DFT results

## CuIn0.5Al0.5Se2 (#122), disordered solid solution
DFT (r2SCAN) results
alloy formation energy relative to the end members: 6.4 meV per atom
ΔH_mix/[x(1 − x)]: 0.103 eV per shared site
theoretical density: 5.27 g/cm³
excess volume relative to Vegard's law: -0.1 %

## Bi2Sn3S6 (#12)
r²SCAN+rVV10 results
m_e*: 0.25 m_e

## NpCu4Al8 (#139)
DFT (r2SCAN) results
modulus of rigidity (G): 78.3 GPa
Young's modulus: 191 GPa
negative ratio of transverse to axial strain: 0.22
theoretical density: 6.01 g/cm³
incompressibility K: 115 GPa
A^U: 0.01

## NaHgSe (C2/m), +1% uniaxial strain along [001]
DFT (r2SCAN) results
m_e*: 0.36 m_e

## Ba2PdH4 (#62), negative charge carriers (e⁻)
r²SCAN + spin-orbit coupling results
Seebeck coefficient at 300 K and a carrier concentration of 1e+18 cm⁻³: -623 μV/K
Seebeck coefficient at 300 K and a carrier concentration of 1e+19 cm⁻³: -427 μV/K
Seebeck coefficient at 300 K and a carrier concentration of 1e+20 cm⁻³: -240 μV/K
Seebeck coefficient at 300 K and a carrier concentration of 1e+21 cm⁻³: -88 μV/K

## MgMnNi4Au2N2 (#139)
OFR2 results
remark: not the ground state
DOS within ~0.2 eV of E_F: 0.519 states/eV per atom
DOS spin polarization near E_F: -3.70 %
largest atomic spin magnetic moment: 3.262 μ_B

## LaTe3 (#63)
DFT (r2SCAN) results
longitudinal sound velocity: 2.95 km s⁻¹
transverse elastic wave velocity: 1.67 km s⁻¹
Θ_D: 155 K
measured: Debye temperature = 180.4 K (single crystal, calorimetric, relaxation calorimetry)

## Y3PdO (#63)
DFT (r2SCAN) results
remark: metallic, and in good metals electrons carry most of the heat
bulk modulus divided by modulus of rigidity: 2.65
longitudinal sound velocity v_L: 4.66 km s⁻¹
shear wave velocity: 2.34 km s⁻¹
average sound speed v_avg: 2.62 km s⁻¹
Θ_D: 284 K
minimum lattice thermal conductivity κ_min: 0.69 W/m·K

## A-type La2O3
DFT (LDA) results
volume per atom: 15.6 A^3/atom
measured: La2O3 (Ia-3): volume = 18.62 Å³/atom (diffraction)

## LiSbF4 (110) surface (#198), SbF-terminated, with F beneath, from the bulk band edges
DFT (r2SCAN) results
surface electron affinity: 2.05 eV

## Sr2Ge (#225)
DFT (LDA) results
remark: doubtful: the gap is so narrow that the bands may be inverted
direction-averaged hole mass m_h (harmonic mean): 0.465 m_e

## C18H14FNO2 (#2)
r²SCAN+rVV10 results
hole effective mass at 9° from the b axis: 2.1 m_e
effective mass of holes at 8° to the a-axis: 8.1 m_e

## ordered MoSe1.5S0.5 (#156)
r²SCAN+rVV10 shifted to the HSE06 gap results
refractive index for 589 nm light polarised normal to the c axis: 4.86
real part of the refractive index for E ∥ c at 589 nm: 3.41

## Ni2RhAl3 (P4/mmm)
DFT (r2SCAN) results
Drude plasma energy ħΩ_p: 5.67 eV
rms electron group velocity at E_F: 6.37 ×10⁵ m/s
figure of merit ρ_0λ: 10.3 ×10⁻¹⁶ Ω m²
min. plasma freq.: 5.63 eV
plasma frequency along the direction where it is highest: 5.69 eV
ρ × λ (best axis): 9.91 ×10⁻¹⁶ Ω m²

## Ge, fluorine at an interstitial site
hybrid DFT (HSE06) results
magnetic moment (q = +1): 0 μ_B
magnetic moment (q = -1): 0 μ_B

## crystalline V3YN4/ZrO2, with 7 O/nm² at the interface
r²SCAN with HSE06 band edges results
remark: a learned potential made the glass; doubtful
hole barrier height: 2.891 eV

## LaScZr2P4 (P2/m), 1 + 1 superlattice
DFT-PBEsol results
volume per atom: 19.9 A^3/atom

## SrSbO3 (P21/c)
hybrid DFT (HSE06) results
magnetic moment per atom: 0.00 μ_B/atom

## Sr3Mg2In3 (#71)
DFT (r2SCAN) results
interband contribution to ε_2 at 0.5 eV: 49
interband contribution to ε_2 at 0.75 eV: 63
interband contribution to ε_2 at 1 eV: 35
interband contribution to ε_2 at 1.25 eV: 24
interband contribution to ε_2 at 1.5 eV: 24
interband contribution to ε_2 at 2 eV: 17

## LiCaInN2 (P21/c)
DFT (r2SCAN) results
electron effective mass along a direction 5° from [100]: 0.18 m_e
electron m* at 5° relative to the a–b plane normal: 0.26 m_e
effective electron mass in the b direction: 0.28 m_e

## C5H4Br2S4 (#14)
r²SCAN+rVV10 shifted to the HSE06 gap results
direct-transition absorption onset at α = 1 × 10⁴ cm⁻¹: 3.09 eV
calculated offset of the absorption onset above the band gap: 0.04 eV
direct-transition absorption onset at α = 10 × 10⁴ cm⁻¹: 3.10 eV
direct-transition absorption coefficient α(589 nm): 0.00 per μm
ideal solar conversion efficiency of a 0.5 micron thick PV cell without phonon-assisted absorption: 3.5 %

## Ti3In2Al (#123)
DFT-PBEsol results
volume per atom: 17.5 A^3/atom

## MgPt (#221)
DFT (r2SCAN) results
Pt-5d N(E_F) per eV per Pt atom: 0.43

## C22H28N2O4 (P-1)
r²SCAN+rVV10 shifted to the HSE06 gap results
long-wavelength refractive index: 1.76
ε_inf: 3.11
refractive index at 589 nm: 1.82
long-wavelength Δn: 0.404
optical birefringence at 589 nm: 0.476
Abbe value: 16

## BaZn4 (I4/mmm)
DFT (r2SCAN) results
volume-normalized absorption cross section of a small nanosphere in water (400–700 nm): 20 μm²/μm³
volume-normalized absorption cross section of a small nanosphere in water (700–1350 nm): 4.6 μm²/μm³

## CaI2·6H2O (#150)
r²SCAN+rVV10 results
electron effective mass for density of states calculations: 0.38 m_e
conduction-band effective DOS at 300 K: 5.9e+18 cm^-3
energy separation to the next conduction band: 1.69 eV
hole eff. mass: 1.0 m_e
m_h* (DOS): 7.9 m_e
effective density of states in the valence band at 300 K: 5.6e+20 cm^-3

## Ba2MgPt4Zn3 (P-4m2)
DFT (r2SCAN) results
electronic density of states at the Fermi level N(E_F): 0.33 per eV per atom

## HfI4 (#15), interstitial hafnium
DD-RSH-CAM results
(+4/+3) charge transition level above the VBM: 0.74 eV
(+4/+3) charge transition level below the CBM: 2.85 eV
(+3/+2) charge transition level above the VBM: 1.27 eV
(+3/+2) charge transition level below the CBM: 2.32 eV
(+2/+1) charge transition level above the VBM: 1.98 eV
(+2/+1) charge transition level below the CBM: 1.61 eV

## R-3m GeSb2Te4 (0001) covered by P42/nmc ZrO2 (001), lattice match 2
r²SCAN+rVV10 results
W_sep: 0.319 J/m²
shortest nearest-neighbor distance across the interface: 3.26 angstrom
interface dipole potential step ΔV: 0.130 eV

## Cu3Al (#123)
DFT (r2SCAN) results
3d-projected electron count per Cu site in the occupied bands: 9.8
E_F-referenced center of mass of the occupied Cu 3d partial DOS: -3.45 eV
3p-projected electron count per Al site in the occupied bands: 2.7
E_F-referenced center of mass of the occupied Al 3p partial DOS: -4.41 eV

## Ca2MgGa6 (#164)
DFT (r2SCAN) results
volume-normalized absorption cross section of a small nanosphere in water (400–700 nm): 12 μm²/μm³
volume-normalized absorption cross section of a small nanosphere in water (700–1350 nm): 3.4 μm²/μm³

## B1 GaN, (110)-plane biaxial strain: +4.5%, cell clamped out of plane
hybrid DFT (HSE06) results
calculated band gap E_g: 1.04 eV
measured: unstrained GaN (hexagonal, P63mc): band gap = 3.45 eV